DFT results

Nd3Cu3Sb4 in I-43d | r²SCANh (remark: 4f levels left out) | computed band gap: 0.6 eV
Ti4NbNi in #123 | r2SCAN | elastic modulus c11: 218 GPa | elastic modulus c12: 84.6 GPa | elastic modulus c13: 129 GPa | elastic modulus c33: 140 GPa | elastic modulus c44: 61.2 GPa | elastic modulus c66: 26.2 GPa
Ac3Zn2MnO9 in #164 | r²SCAN+U | atomic volume: 12 Å³ per atom
K5AmMo4O16 in #10 | r2SCAN | energy above the ground-state hull: 0.0 meV atom⁻¹ | cohesive energy E_c: 5.25 eV atom⁻¹ | calculated density: 4.11 g cm⁻³ | formation enthalpy with spin-orbit coupling: -2.387 eV atom⁻¹
Mg6RhCu5 in #65 | r2SCAN | rhodium electric field gradient (V_zz): 1.33 ×10²¹ V/m² | η of the EFG at Rh: 0.37
Mn2FeIr2CoGa2 in #115 | r²SCAN+rVV10 (remark: doubtful: it includes the strain energy of another functional's geometry) | enthalpy of formation: -0.3 eV atom⁻¹
naquite (iron monosilicide) | PBEsol | rigidity modulus μ of the isotropic aggregate: 153 GPa | aggregate Young's modulus: 379 GPa | ν_iso: 0.236 | elastic stiffness constant C11: 422 GPa | elastic stiffness constant C12: 148 GPa | elastic stiffness constant C13: 148 GPa [measured: shear modulus = 116.5 GPa (ultrasonic interferometry with synchrotron X-rays), Young's modulus = 310 GPa, C11 = 316.7 GPa (single crystal, 300 K), C12 = 112.9 GPa (single crystal, 292.8 K, ultrasonic pulse-echo)]
AgSbSCl2 in #63 | r²SCAN+rVV10 | sulfur electric field gradient (V_zz): -10.6 ×10²¹ V/m² | η of the EFG at S: 0.35 | magnitude of the S quadrupole coupling constant: 17.8 MHz | highest S NQR frequency: 9.06 MHz | chlorine electric field gradient (V_zz): 8.51 ×10²¹ V/m² | η of the EFG at Cl: 0.49
Pt2SnSe6 in #12 | r²SCAN+rVV10 shifted to the HSE06 gap | computed offset of the absorption onset above the band gap: 0.60 eV | optical absorption edge at 10 μm⁻¹ (direct transitions only): 1.97 eV | direct absorption coefficient at 589 nm: 26 per μm | photovoltaic efficiency limit of a 0.5 μm film from direct optical transitions: 16.2 %
YNiSn2 in #71 | r2SCAN | shortest Ni–Sn bond length: 2.50 angstrom | shortest Y–Sn bond length: 3.06 angstrom | shortest Y–Ni bond length: 3.30 angstrom
HgV2O2F8 in P-1 | r²SCAN+rVV10 shifted to the HSE06 gap | 589 nm refractive index along an indicatrix axis inclined at 40° to b: 1.74 | RI at 589 nm (vibration direction 48° from a): 1.77 | refractive index at 18° from [001] at a wavelength of 589 nm: 1.95
Mn2TaS6 in #12, (10-1) slab, terminated by 2 S, with 4 S beneath | r²SCAN+rVV10 | local magnetic moment of the topmost Mn atoms: 3.10 μB